Simulation summary

When Cu2GaInSe4 (I-4) is calculated with DFT-PBEsol, the lowest optical phonon at the zone centre (negative if imaginary) is 58.91 cm⁻¹. We ran DFT-HSE06 on La at the Ba position in orthorhombic barium indate (remark: further charges may be stable) and found that its transition level above valence band (+1/0) is 2.17 eV and its transition level below conduction band (+1/0) is 0.02 eV. When InN4PZn2 (Pmn2_1) is calculated with DFT-r2SCAN, the Frohlich mass (hole) is 1.4 m_e and the Frohlich mass (electron) is 0.27 m_e. We ran r²SCAN+rVV10 on a Nb(110)/baddeleyite-structured HfO2(−111) stack (remark: this method failed a lab check: a work of adhesion's change between two substrates) and found that its work of separation is 1.92 J/m², its work of adhesion (at most twice the metal's surface energy) is 1.92 J/m² and its contact angle is 103 degrees. We ran DFT-r2SCAN on spinel CdIn2O4 (Fd-3m) and found that its mean electronic relative permittivity is 4.376, its long-wavelength refractive index (mean over directions) is 2.092 and its birefringence (extraordinary less ordinary index) is 0.000. We ran r²SCAN+rVV10 shifted to the HSE06 gap on Cl8Ga2HgSr (R-3) and found that its refractive index at long wavelengths is 1.78, its electronic permittivity is 3.17, its refractive index at 589 nm is 1.82, its birefringence at long wavelengths is 0.025, its birefringence at 589 nm is 0.028 and its Abbe number is 30. When Ba3ScSb3 (P21/c) is calculated with r²SCAN+rVV10, the electron mass (at 14° from [101]) is 1.5 m_e, the electron mass (along b) is 1.6 m_e and the electron mass (at 5° from [10−1]) is 2.1 m_e. When Si2Te3 (P-31m) is calculated with r²SCAN+D4, the shear modulus is 14 GPa and the Young's modulus is 37 GPa. We ran DFT-HSE06 on FeAl2 (Fddd) and found that its theoretical least direct gap is 0.91 eV. When IrNbRhZn (I-4m2) is calculated with DFT-r2SCAN, the mean Bader basin volume (Nb) is 12.1 Å³, the mean Bader basin volume (Rh) is 16.4 Å³, the mean Bader basin volume (Ir) is 19.3 Å³ and the mean Bader basin volume (Zn) is 11.0 Å³. We ran rev-vdW-DF2 on GeRh4Sc2Zn (R-3m) (remark: doubtful: it includes the strain energy of another functional's geometry) and found that its formation energy is -0.85 eV/atom. We ran r²SCAN+rVV10 on orthorhombic CuGeO3 (Pmma) (remark: without LO-TO splitting) and found that its highest zone-center phonon is 853 cm-1. Experimentally, it has a highest zone-centre phonon of 880 cm⁻¹ (orthorhombic, powder, 300 K, FT-Raman spectroscopy). We ran r²SCAN+U+rVV10 shifted to the HSE06 gap on CaMnSnBr6 (P-31c) and found that its refractive index at 589 nm (across c) is 2.18 and its refractive index at 589 nm (along c) is 2.16. When the (010) surface of Nb2PS10 (P21212) (ending in S over 4 S, from the bulk band edges) is calculated with DFT-HSE06, the surface electron affinity is 4.08 eV. When WZ indium arsenide (-0.8% uniaxial strain along [0001]) is calculated with rev-vdW-DF2 (remark: without LO-TO splitting), the highest zone-center phonon is 208 cm-1. In experiments on InAs (P63mc), the highest zone-centre phonon is 217.2 cm⁻¹ (nanostructure, 78 K, Raman scattering). We ran r²SCAN+rVV10 on Br7Cd3Rb (C2/m) and found that its electrons per atom (filled shells, Rb 4p) is 6.0, its band centre from the valence band top (filled shells, Rb 4p) is -9.33 eV, its electrons per atom (filled shells, Cd 4d) is 10, its band centre from the valence band top (filled shells, Cd 4d) is -7.38 eV, its electrons per atom (filled shells, Br 4p) is 5.6 and its band centre from the valence band top (filled shells, Br 4p) is -1.55 eV. We ran r²SCAN with HSE06 band edges on Zr at the La position in double perovskite GeLa2MgO6 and found that its transition level above valence band (-2/-3) is 5.64 eV. When Ba2Ag2Sn (C2/c) is calculated with DFT-r2SCAN, the states at the Fermi level is 0.10 per eV per atom. When Al2S6SiSr (C2/c) is calculated with r²SCAN+rVV10, the electron mass (at 2° from the normal to the bc plane) is 0.61 m_e, the electron mass (along b) is 1.4 m_e and the electron mass (at 2° from c) is 2.4 m_e. When the (210) surface of In3GaSb4 (P-43m) (ending in half a plane of InGa over Sb, from the bulk band edges) is calculated with DFT-HSE06, the surface ionization energy is 4.64 eV. We ran DFT-r2SCAN on a neutral vacant Mo site (next to 8 Mo) in Mo8Ru (I4/mmm) (27-atom cell) and found that its density of states within about 0.4 eV of the Fermi level is 0.757 states/eV per atom. We ran Stillinger-Weber (force field) on CdS3SeZn3 (R3m) (remark: without LO-TO splitting) and found that its highest zone-center phonon is 453 cm-1. We ran DFT-r2SCAN on Hf2S3 (C2/m) and found that its density is 7.61 g/cm³, its energy above competing phases is 5 meV/atom, its cohesive energy is 6.08 eV/atom and its states at Fermi level is 0.40 per eV per atom. When Pt2SiYb (Pnma) is calculated with DFT-r2SCAN, the magnetic moment is 0.00 μB/atom.